Computed values

SrCu(OH)4·H2O(100) slab [P2/c], top layer H, then O and H, from the bulk band edges
functional: HSE06
surface ionization energy: 5.28 eV

Cs2TeS2(110) slab [Cmc2_1]
functional: r²SCAN+rVV10
surface ionization energy: 3.75 eV

Bi4Al2S9(0001) slab [P-3c1]
functional: r²SCAN+rVV10
surface ionization energy: 4.74 eV

indium(III) oxide (In2O3) [Pbcn], (010) face, top layer O, then 2 O, from the bulk band edges
functional: r²SCAN
surface ionization energy: 7.57 eV
measured: In2O3 (Ia-3): surface ionisation energy 8.15 eV

Tl2Pb(SeO4)2 [R-3m], (10-11) surface, ending in half a plane of Pb over Tl, from the bulk band edges
functional: r²SCAN+rVV10
surface ionization energy: 6.30 eV

LaInTeO6(11-22) slab [P312], top layer O, then O, from the bulk band edges
functional: HSE06
surface ionization energy: 8.19 eV

HfTi2Pd4Sb4(001) slab [I-42m], top layer half a plane of Pd, then Sb, from the bulk band edges
functional: r²SCAN
surface ionization energy: 4.48 eV

RuMo2S4(100) slab [P-1], top layer S, then MoS, from the bulk band edges
functional: HSE06
surface ionization energy: 5.49 eV

SiBiTe3 [P-31m], atomically thin sheet, 2-layer
functional: HSEsol
surface ionization energy: 5.51 eV

BaGa2Sb2(100) slab [Pnma], top layer Sb, then Ga, from the bulk band edges
functional: HSE06
surface ionization energy: 4.66 eV

NiAlNO(101) slab [P4/nmm], 6.3 Å thick film
functional: LDA
surface ionization energy: 4.58 eV

Bi13O20(110) slab [I23], top layer half a plane of Bi, then 3 O, from the bulk band edges
functional: r²SCAN
surface ionization energy: 4.95 eV

rhombohedral cesium germanium trichloride(11-20) slab, top layer Cl, then CsGeCl, from the bulk band edges
functional: r²SCAN+rVV10
surface ionization energy: 5.13 eV

BaY2PtO5(101) slab [P4/mbm], top layer Y, then O, from the bulk band edges
functional: r²SCAN
surface ionization energy: 4.28 eV

rubidium pentafluoroantimonate (Rb2SbF5) [Cmcm], (001) face, 16.9 Å thick film
functional: HISS+SOC
surface ionization energy: 7.44 eV

ZrTi2SnSe8, neutral vacant Ti site in a sheet, supercell of 24 atoms
functional: HSEsol
ionization energy: 6.33 eV

BiAlO3(001) slab [Pcca], 14.7 Å thick film
functional: HISS+SOC
surface ionization energy: 6.73 eV

Zn3STe2 [Imm2], (100) surface, 12.4 Å film
functional: PBEsol
surface ionization energy: 5.42 eV

CuCd26Se26Br [F-43m], (110) surface
functional: r²SCAN
surface ionization energy: 5.32 eV

Y2VO4(PO4) [I-4m2], (310) face, top layer O (out of YVO2), then O, O, YP and O, from the bulk band edges
functional: HSE06
surface ionization energy: 8.68 eV

In3Ga3Se4Te2 [Cm], sheet, 2 layers
functional: r²SCAN+D4
remark: doubtful
surface ionization energy: 5.47 eV

KNbTe2(11-20) slab [P-6m2]
functional: r²SCAN+rVV10
surface ionization energy: 3.58 eV

orthorhombic germanium monosulfide(001) slab, top layer S, then Ge, from the bulk band edges
functional: r²SCAN+rVV10
surface ionization energy: 5.62 eV
measured: GeS (orthorhombic layered, Pnma): surface ionisation energy 5.74 eV (XPS)

LiYSiO4(12-1) slab [P2_1/c], top layer O, then O and 2 O, from the bulk band edges
functional: r²SCAN
surface ionization energy: 7.52 eV